DFT results

| Compound | Space group | Case | expt. | Functional | Remark | Result |
|---|---|---|---|---|---|---|
| MgIn2 | Immm | - | - | DFT (r2SCAN) | - | calculated band-gap energy 0.00 eV |
| TiO2 | Pnma | hole carriers | - | HSE06 + spin-orbit coupling | - | peak τ-scaled power factor σS²/τ at room temperature 19 ×10¹⁰ W/(m K² s); peak τ-scaled power factor σS²/τ at 600 K 35 ×10¹⁰ W/(m K² s); peak τ-scaled power factor σS²/τ at 900 K 43 ×10¹⁰ W/(m K² s) |
| Fm-3m SrS(100) on I-42d CuInSe2(110) | - | - | - | r2SCAN+rVV10 with HSE06 band edges | - | ΔE_v (SrS relative to CuInSe2) -0.650 eV; ΔE_c (SrS relative to CuInSe2) 2.02 eV |
| Ca2Pd2Sn | Immm | - | - | DFT (r2SCAN) | - | ΔE_f -0.81 eV per atom |
| La4IrGa12 | Im-3m | - | - | DFT (r2SCAN) | - | CIELAB lightness 83; a* 0.00; b* coordinate in CIELAB colour space 0.00; C*_ab 1 |
| FeCo2Pt | I4/mmm | - | - | DFT (r2SCAN) | - | density of states at the Fermi level with spin-orbit coupling 0.73 per eV per atom; cohesive energy per atom with spin-orbit coupling (SOC) 4.86 eV per atom |
| LaRhIrAl5 | Imm2 | - | - | DFT (r2SCAN) | - | imaginary part of the interband dielectric function at 0.5 eV 47; imaginary part of the interband dielectric function at 0.75 eV 39; imaginary part of the interband dielectric function at 1 eV 35; imaginary part of the interband dielectric function at 1.25 eV 30; imaginary part of the interband dielectric function at 1.5 eV 21; imaginary part of the interband dielectric function at 2 eV 15 |
| Li2MgIrO4 | P2/m | - | - | DFT (r2SCAN) | - | mean atomic volume 9.3 A^3/atom |
| SrFeO3 | C2/m | - | SrFeO3 (Pm-3m): saturation moment per atom = 0.7 μB (in a saturating field, 4 K, pulsed-field magnetization along [111]) | r2SCAN+U | - | net magnetic moment μ 0.00 μ_B/atom |
| Sc4Pd2AgAu | R-3m | - | - | DFT (r2SCAN) | metallic, and in good metals electrons carry most of the heat | B/G ratio 3.44; longitudinal sound velocity 4.47 km/s; shear wave velocity 2.05 km/s; average sound velocity 2.31 km/s; Debye temperature T_D 259 K; lower limit of lattice thermal conductivity 0.68 W/mK |
| Mg3NiIr2In3 | P-62m | - | - | DFT (r2SCAN) | - | intraband plasma frequency 4.61 eV; v_F,rms 5.98 ×10⁵ m/s; resistivity–mean free path product (ρλ) 15.1 ×10⁻¹⁶ Ω m²; minimum unscreened plasma frequency 3.70 eV; largest principal plasma frequency 5.00 eV; ρ_0λ along the best axis 13.8 ×10⁻¹⁶ Ω m² |
| ZnInGeAs3 | Cm | +1.5% biaxial strain in the (001) plane | - | hybrid DFT (HSE06) | doubtful | calculated band-gap energy 0.23 eV |
| KSbF4 | C2 | - | - | mTASK | doubtful | electron band mass 1.67 m0 |
| Sr3Sc2Bi4 | C2/m | - | - | r2SCAN+rVV10 | - | imaginary part of the interband dielectric function at 0.5 eV 4.3; imaginary part of the interband dielectric function at 0.75 eV 4.1; imaginary part of the interband dielectric function at 1 eV 3.7; imaginary part of the interband dielectric function at 1.25 eV 8.6; imaginary part of the interband dielectric function at 1.5 eV 8.6; imaginary part of the interband dielectric function at 2 eV 8.5 |
| Pt2TiS6 | C2/m | - | - | r2SCAN+rVV10 | - | modulus of rigidity (G) 22.2 GPa; Young's modulus of elasticity 56.4 GPa; Poisson ratio 0.27; ρ_calc 5.88 g/cm³; bulk modulus −V(∂P/∂V) 32.0 GPa; universal anisotropy index (5G_V/G_R + K_V/K_R − 6) 5.4 |
| TmSc2Bi | P4/mmm | - | - | DFT (r2SCAN) | - | mean atomic volume 25.3 A^3/atom |